Computed values

compound & space group & case & theory & result & expt. \\
\hline
AgAsO6Te & #74 & - & HSE06 & calculated band gap 0.8 eV & - \\
AsCs2GeSb & #2 & - & r²SCAN+rVV10 & density 4.61 g/cm³; cohesive energy 2.81 eV/atom & - \\
chalcopyrite AgAlS2 & #122 & - & r²SCAN with independent particles and HSE06's gap, at long wavelengths & long-wave birefringence by independent particles 0.058; long-wave refractive index by independent particles 2.27 & refractive index = 2.3 (chalcopyrite) \\
Fe3Na4O7 & #5 & - & r²SCAN+U & calculated band gap 0.0 eV & - \\
BeS2SeZn2 & #156 & +1.5% isotropic strain within the (0001) plane & HSE06@PBE & calculated smallest direct gap 3.121 eV & - \\
AgAlAsCl7 & P63mc & - & PET-MAD, harmonic (on a structure that the potential relaxed and DFT didn't) & lowest optical phonon at Γ (negative if imaginary) by a learned potential -39 cm⁻¹; highest phonon at Γ without the LO shift by a learned potential 558 cm⁻¹; lowest phonon among the waves that double the cell (negative if imaginary) by a learned potential -39 cm⁻¹; most imaginary phonon (negative, or 0 if there is none) by a learned potential -39 cm⁻¹; top of the phonon spectrum by a learned potential 558 cm⁻¹ & - \\
BiS4Ta2 & #166 & - & PBEsol with the coupling to phonons & Sommerfeld coefficient γ 11.41 mJ/(mol K²) & - \\
ordered In0.5Ga0.5P0.5As0.5 & #25 & superlattice, 1/1 stacking & r²SCAN+rVV10 & electron effective mass 0.06 m_e & - \\
B2NP & #115 & -0.5% isotropic strain within the (001) plane & PET-MAD-S 1.6+D3(BJ) (machine-learned potential) & volume 8 Å³/atom & - \\
LuScO3 & P3m1 & - & GGA-PBEsol & shear modulus (Hill average) 39.63 GPa; Young's modulus (Hill average) 110.4 GPa; elastic constant C11 288.4 GPa; elastic constant C12 170.7 GPa; elastic constant C13 117.4 GPa & - \\
PtS & P42/mmc & at 7.5 GPa & GGA-PBEsol & lattice constant a 3.383 Å; lattice constant c 6.078 Å; density 10.84 g/cm³; mean distance to the nearest neighbour 2.274 Å; shortest distance from S to its first shell of neighbours 2.274 Å; longest distance from S to its first shell of neighbours 2.274 Å & PtS (P42/mmc) at ambient pressure: a = 3.47, c = 6.11 Å (X-ray powder diffraction); PtS (cooperite, P42/mmc) at ambient pressure: density = 10.254 g/cm³ (298 K, X-ray diffraction) \\
beta-PbO2 & P42/mnm & - & GGA-PBEsol & lowest optical phonon at the zone centre (negative if imaginary) 13.61 cm⁻¹ & - \\
Al2C2Hf3W & #156 & - & PET-MAD-S 1.6 (machine-learned potential) & volume 15 Å³/atom & - \\
ZnSiN2 & R3m & -3% biaxial strain in the (0001) plane & GGA-PBEsol & bulk modulus 220 GPa & - \\
CaMg2P2 & #164 & - & HSE06 & volume 22 Å³/atom & - \\
MoNbTa & #156 & - & GGA-PBE & density of states within about 0.2 eV of the Fermi level 0.904 states/eV per atom & - \\